DFT results

r²SCAN+U and HSE06 gives Ba2V(BO3)2 (C2/m) a wavenumber of the most intense infrared band of 1218 1/cm, an integrated IR intensity (strongest peak) of 2904 km/mol, a total IR intensity of 8497 km/mol and a highest polar longitudinal optical phonon frequency of 1339 1/cm.
HSE gives Li2SrCaBr6 (R3) a theoretical bandgap energy of 5.89 eV.
HSE gives the (010) surface plane of chromium(II) chloride (CrCl2) (Pnnm) (Cl-terminated, with Cr beneath, from the bulk band edges) a surface electron affinity (EA) of 3.50 eV.
PBEsol ΔSCF, scaled to measurement predicts that NaBa3CaB3N6 (R-3m) has an est. first 4f-to-5d transition energy of Ce(III) in absorption of 2.31 eV.
PBEsol+DMFT gives ZrTiAs (I4/mmm) (at 5 GPa) a largest screened d-shell local moment in the paramagnetic phase of 0.175 Bohr magnetons, a largest equal-time local magnetic moment of any d shell of 1.641 Bohr magnetons and a m*/m_band of 1.175.
r²SCAN gives IrPSe (P2_13) a hull distance of 18 meV per atom, a cohesive energy (E_coh) of 5.09 eV/atom, a mass density of 10.13 g cm⁻³ and a spin-orbit-corrected formation energy per atom of -0.729 eV/atom. When it is measured, the density is 10.3 g/cm³ (pyrite type, 298 K, ordered, X-ray density).
r²SCAN+rVV10 gives EuPaAs2 (R-3m) a plasma frequency ω_p of 1.28 eV, a √⟨v_F²⟩ of 1.36 ×10⁵ m/s, a ρ·λ of 44.8 ×10⁻¹⁶ Ω m², an ω_p,min of 1.05 eV, a largest principal plasma frequency of 1.38 eV and a product of resistivity and electron mean free path along the most favourable axis of 38.9 ×10⁻¹⁶ Ω m².
HSE predicts that Pt3GeO8 (P2/m) has a theoretical minimum direct energy gap of 1.73 eV, a theoretical band gap including spin-orbit coupling of 1.78 eV, a mass density of 10.55 g cm⁻³ and an energy relative to competing phases of 2 meV per atom.
r²SCAN predicts that YCoBN (P4/nmm) has a R(450 nm) of 40 %, a R(550 nm) of 39 %, a R(633 nm) of 43 % and a R(650 nm) of 43 %.
r²SCAN+rVV10 shifted to the HSE06 gap predicts that CaAgTeBr (R-3m) has a long-wavelength refractive index of 2.37, an ε_∞ of 5.64, a refractive index at 589 nm of 2.56, a zero-frequency electronic birefringence Δn(0) of 0.032, a birefringence at a wavelength of 589 nm of 0.032 and a direct-transition absorption onset at α = 1 × 10⁴ cm⁻¹ of 2.67 eV.
r²SCAN gives SrRuAl11 (C2/m) a V/N of 17.2 Å³ per atom.
r²SCAN+SOC gives Cd3Ga2Te6 (C2) a valence-band spin-orbit splitting Δ_SO of 0.77 eV, a spin-orbit-induced spin splitting in the valence band of 22 meV, a spin-splitting coefficient α_VB of 0.29 eV Å, a conduction band spin-splitting energy of 0.00 meV and a conduction-band spin-splitting constant α of 0.15 eV Å.
r²SCAN+U predicts that Ra2MoF8 (C2/m) has a Mo–F nearest-neighbor distance of 1.92 Å and a Ra–F nearest-neighbor distance of 2.65 Å.
HSE gives the point defect v_La in SrLaAsSe (R3m) (remark: further charges may be stable) a charge-state transition level (3+/2+) referenced to the VBM of 0.30 eV, a charge-state transition level (3+/2+) under the CBM of 1.07 eV, a charge-state transition level (2+/+) referenced to the VBM of 0.66 eV, a charge-state transition level (2+/+) under the CBM of 0.71 eV, a charge-state transition level (+/3−) referenced to the VBM of 0.95 eV and a charge-state transition level (+/3−) under the CBM of 0.41 eV.
r²SCAN predicts that Zr2Pd4Pt3 (C2/m) has a V/N of 16.2 Å³ per atom.
r²SCAN with HSE06 band edges predicts that the point defect Pr_Cd in wurtzite-derived cadmium germanium nitride (remark: further charges may be stable; 4f levels left out) has a charge-state transition level (+/0) referenced to the VBM of 2.25 eV and a donor ionization energy (+/0) of 0.02 eV.
rVV10 predicts that nitrogen (N) (C222_1) (at p = 1 GPa) has a wavenumber of the lowest-lying optical phonon at the Brillouin zone centre (negative if imaginary) of 51.06 1/cm.
r²SCAN gives Ca2Ni4Ga3Ge (P-4m2) a Fermi-level spin polarization of -9 %.
r²SCAN predicts that V14FeRu (P4/mmm) has a mean sphere-integrated spin moment per Fe atom of 1.42 Bohr magnetons.
HSE gives a (11-20)-oriented Be2Zn3Se5 surface (R3m) (thickness t = 7.7 Å) a theoretical E_g^dir of 3.344 eV.
r²SCAN gives Cs2NaGaF6 (R-3m) a static dielectric constant κ of 6.3.
HSE gives NbCoNiAl (F-43m) (at p = 4.5 GPa) (remark: doubtful) a wavenumber of the lowest-lying optical phonon at the Brillouin zone centre (negative if imaginary) of 203.7 1/cm.
r²SCAN with HSE06 band edges gives the point defect Mg_La in Ruddlesden-Popper SrLa2Al2O7 (I4/mmm) (remark: further charges may be stable) a number of unpaired electrons in the 0 charge state of 1 and a number of unpaired electrons in the -1 charge state of 0.00.
r²SCAN+rVV10 gives Ag2In2Te3Se (C2) an EFG tensor eigenvalue V_zz for Ag of 1.72 ×10²¹ V/m², a η of the EFG at Ag of 0.91, an EFG tensor eigenvalue V_zz for In of 0.71 ×10²¹ V/m², a η of the EFG at In of 0.81, an In NQCC (absolute value) of 13.2 MHz and a highest pure quadrupole resonance frequency of indium of 2.08 MHz.
GGA-PBEsol gives La3YSc2O6 (C2/m) ([001] axis strained uniaxially by -0.5%) a DOS within ~0.4 eV of E_F of 0.334 states/eV per atom, a strain energy per atom of 0.221 meV per atom and a σ (uniaxial, tension positive) of -0.692 GPa.
r²SCAN+rVV10 predicts that non-crystalline TiO2–HfO2–Y2O3 (71.4 mol% TiO2, 20.5 mol% HfO2, 8.1 mol% Y2O3) (remark: a learned potential made the glass; this method failed its lab check; its conductivities tend to be low) has a κ_AF at 600 K of 1.22 W m-1 K-1.
strained cells' levels (r²SCAN, without spin-orbit coupling) gives zinc-blende beryllium polonide (temperature: 600, bands: hse06, carriers: holes, doping: 19) a deformation potential constant for holes of 2.0 eV.
HSE gives CaHgAl2Br8 (R-3) a theoretical bandgap energy of 3.75 eV.
r²SCAN+rVV10 gives CdAlCl4 (P-1) an out-of-plane distance between a layer's outermost nuclei of 5.93 Å, a layer-to-layer distance in the crystal of 9.01 Å and a shortest interlayer contact of 3.70 Å.
r²SCAN+rVV10 with HSE06 band edges gives a TaS3(10-2) (P2_1/m) contact on ScF3(110) (Pm-3m) (remark: this method failed a lab check: a barrier's change between two metals on one substrate) an E_c − E_F at the interface of 1.52 eV and an E_F − E_v at the interface of 7.28 eV.
r²SCAN gives Ca5Rh2Zn5 (C2/m) (remark: metallic, and in good metals electrons carry most of the heat) a Pugh's ductility index (B/G) of 2.29, a speed of longitudinal sound waves of 3.93 km/s, a transverse speed of sound of 2.06 km/s, a Debye sound velocity v_D of 2.31 km/s, a Debye temperature θ_D of 241 K and a minimum lattice thermal conductivity of 0.55 W m-1 K-1.
r²SCAN predicts that Y6Ru5Zn (Cmmm) has a n(Y 4d) per atom summed over filled states of 2.1, a centre of gravity of the occupied Y 4d states with respect to the Fermi energy of -1.80 eV, a n(Ru 4d) per atom summed over filled states of 7.5, a centre of gravity of the occupied Ru 4d states with respect to the Fermi energy of -1.48 eV, a n(Zn 3d) per atom summed over filled states of 9.9 and a centre of gravity of the occupied Zn 3d states with respect to the Fermi energy of -7.30 eV.